Computed values

1. MoCu6Zn (P4/mmm, tetragonal): r²SCAN formation energy 0.19 eV/atom
2. Fe(110) in contact with MgF2(101): r²SCAN+rVV10 with HSE06 band edges electron barrier 3.16 eV
3. kesterite Ag2ZnGeS4, Sb on the Ge site (Sb_Ge): r²SCAN with HSE06 band edges zero phonon line (hole capture at charge 0) 1.24 eV, relaxation energy (hole capture at charge 0) 0.43 eV, mean phonon energy (hole capture at charge 0) 31 meV, lower bound on the Huang Rhys factor (hole capture at charge 0) 13.7, classical barrier to nonradiative capture (hole capture at charge 0) 0.38 eV, emission peak if radiative (hole capture at charge 0) 0.81 eV
4. CuTaO3 (C2/m, monoclinic), evaluated at temperature T = 300 K: r²SCAN lattice thermal conductivity (a) 3.6 W/(m K), lattice thermal conductivity (b) 2.6 W/(m K), lattice thermal conductivity (c) 3.4 W/(m K)
5. Ni2Pt3Zn4 (C2/m): r²SCAN resistivity times mean free path along worst axis 15.9 ×10⁻¹⁶ Ω m²
6. Cs2LiAlH6 (P-3m1, trigonal): r²SCAN formation energy -0.38 eV/atom
7. Ba8InGa2 (Imm2, orthorhombic): r²SCAN nearest neighbours (Ba–Ga) 3.43 Å, nearest neighbours (Ba–In) 3.45 Å
8. RhPSe (Pca2_1, orthorhombic): r²SCAN shifted to the HSE06 gap theoretical onset above band gap 0.48 eV, onset of direct absorption at 10 per μm 2.28 eV, direct absorption at 589 nm 0.00 per μm, efficiency of an ideal solar cell 0.5 μm thick by direct absorption 13.7 %
9. TiZn7 (R-3m): r²SCAN states at the Fermi level per eV per atom of its element (Ti 3d) 1.74, states at the Fermi level per eV per atom of its element (Zn 3d) 0.009
10. Ra2MnSi2O7 (P-42_1m, tetragonal): r²SCAN+U formation energy -3.07 eV/atom
11. CuAl2-type FeGe2, +4.5% shear deformation between [110] and [001]: r²SCAN (remark: doubtful) energy relative to the unstrained cell 4.714 meV/atom, shear stress 2.277 GPa
12. La5Lu3O12 (Pm): MACE-MPA-0+D3(BJ) (machine-learned potential) (remark: doubtful: the cell and its end members may not have kept one structure) energy of mixing from La2O3 and Lu2O3 in the Pnma structure 73.64 meV/atom
13. NiSnF6 (R-3, rhombohedral), -1% uniaxial deformation along [0001]: r²SCAN lowest optical phonon at the zone centre (negative if imaginary) 134.6 cm⁻¹
14. BaMgPd2Cd2 (P-3m1, trigonal), with the lattice vectors of BaMgPd2Zn2: r²SCAN lowest optical phonon at the zone centre (negative if imaginary) 32.26 cm⁻¹
15. amorphous Ti38Ba31Nb31 oxide: r²SCAN+rVV10 (remark: a learned potential made the glass; this method failed its lab check; its conductivities tend to be low) Allen-Feldman thermal conductivity at 300 K 0.602 W/(m K), thermal diffusivity at 300 K 0.290 mm²/s
16. Li8NpO6 (R-3, rhombohedral): r²SCAN+U electrons per atom (filled shells, Np 6d) 1.6, band centre from the valence band top (filled shells, Np 6d) -4.09 eV, electrons per atom (filled shells, Np 5f) 3.8, band centre from the valence band top (filled shells, Np 5f) -0.88 eV, electrons per atom (filled shells, O 2p) 5.2, band centre from the valence band top (filled shells, O 2p) -3.14 eV
17. Ca2V2O7 (P-1, triclinic), evaluated at temperature T = 300 K: r²SCAN frequency below which heat is carried (50%) 63 cm-1, frequency below which heat is carried (90%) 241 cm-1
18. monoclinic K3NaCr2O8: r²SCAN mean Bader charge (K) 0.88 e, mean Bader charge (Na) 0.89 e, mean Bader charge (Cr) 2.17 e, mean Bader charge (O) -0.98 e
19. Sc2In4O9 (P-3c1), interstitial O, in the growth that favours it most: r²SCAN with HSE06 band edges formation energy with Fermi level in mid gap 2.91 eV
20. (PCl4)(ICl2) (P-42_1m, tetragonal): HSE theoretical least direct gap 3.36 eV, theoretical band gap with spin-orbit coupling 3.04 eV, theoretical least direct gap with spin-orbit coupling 3.14 eV
21. GaAsSiSe (P3m1, trigonal): HLE16 mean electronic relative permittivity 7.103, long-wavelength refractive index (mean over directions) 2.665
22. Mn2In2O7 (Fd-3m, cubic): r²SCAN+U magnetisation 0.61 T
23. P41212 TeO2(110) on I41/a SrWO4(112): r²SCAN+rVV10 work of separation 0.773 J/m², shortest distance across 2.49 Å, interface dipole -0.441 eV
24. akimotoite (MgSiO3), +6.75% shear deformation between [11-20] and [0001]: GGA-PBEsol (remark: without LO-TO splitting) highest zone-center phonon frequency 810 cm-1; vs observed: unstrained MgSiO3 (R-3): highest zone-centre phonon = 802 cm⁻¹ (powder, 293 K, Raman spectroscopy)